Calculated properties

r2SCAN+SOC gives electrons as charge carriers in wurtzite-stannite Cu2MgSiS4 a Seebeck coefficient S at T = 300 K and doping concentration 1e+18 cm⁻³ of -339 uV/K, a Seebeck coefficient S at T = 300 K and doping concentration 1e+19 cm⁻³ of -166 uV/K, a Seebeck coefficient S at T = 300 K and doping concentration 1e+20 cm⁻³ of -121 uV/K and a Seebeck coefficient S at T = 300 K and doping concentration 1e+21 cm⁻³ of -58 uV/K.
DFT-HSE06 gives KEuPSe4 (space group P21/m) a volume per atom of 31.0 Å³/atom. Experimentally, KEuPSe4 (P21/m) has a volume of 29.30 Å³/atom (173 K, diffraction).
DFT-r2SCAN predicts that LaMnIrGe2 (space group I-4m2) has a volume per atom of 18.8 Å³/atom.
WC gives molybdenum diphosphide (MoP2) (space group Cmc21) a DOS near E_F (about ±0.2 eV) of 0.171 states/eV per atom.
DFT-r2SCAN predicts that wollastonite-type calcium metagermanate (T = 300 K) has a median mean free path of heat-carrying phonons of 45 nm, a median v_g (heat carriers) of 3.2 km/s and a median phonon lifetime (heat-carrying modes) of 10 ps.
DFT-r2SCAN predicts that Zn2SnGeN4 (space group Pmn21) (at 300 K) has a median mean free path of heat-carrying phonons of 380 nm, a median v_g (heat carriers) of 3.3 km/s and a median phonon lifetime (heat-carrying modes) of 100 ps.
r2SCAN+rVV10 predicts that Ru(0001) on ZnO(10−10) (remark: this method failed a lab check: a work of adhesion's change between two substrates) has a work of separation W_sep of 1.95 J/m2, a work of adhesion (limited to the metal's work of cohesion) of 1.95 J/m2 and a wetting angle θ of 114 degrees.
DFT-r2SCAN gives La3YAl8 (space group R3m) a bandwidth of hyperbolic dispersion of 0.00 eV and a mean interband ε″ (800–2500 nm) of 50.
DFT-r2SCAN predicts that Ni5Zn4Al (space group P4/mmm) (remark: metallic, and in good metals electrons carry most of the heat) has a bulk modulus divided by modulus of rigidity of 2.71, a longitudinal speed of sound of 5.54 km/s, a transverse wave speed c_T of 2.75 km/s, an average speed of sound of 3.09 km/s, a Debye temperature θ_D of 406 K and an amorphous limit of the lattice thermal conductivity of 1.2 W/mK.
PBEsol+D3(BJ) gives BaAg2AlSe4 (100) (space group I222) (thickness t = 10.4 Å) (remark: doubtful: it includes the strain energy of another functional's geometry) an E_surf of 0.67 J/m2.
DFT-r2SCAN predicts that SrPtCuGa2 (space group P4/nmm) (+0.5% (001) biaxial strain) has a strain-induced change in total energy of 0.260 meV per atom and an average in-plane stress (σ_xx + σ_yy)/2 (tensile > 0) of 0.286 GPa.
derived from AMSET without the carriers' screening of phonons (r2SCAN's bands fitted to HSE06's, with spin-orbit coupling), and from the phonons' Boltzmann equation (r2SCAN+rVV10) predicts that OsSbTe (space group P21/c) has a peak n-type ZT at 300 K with the calculated lattice thermal conductivity of 0.0233.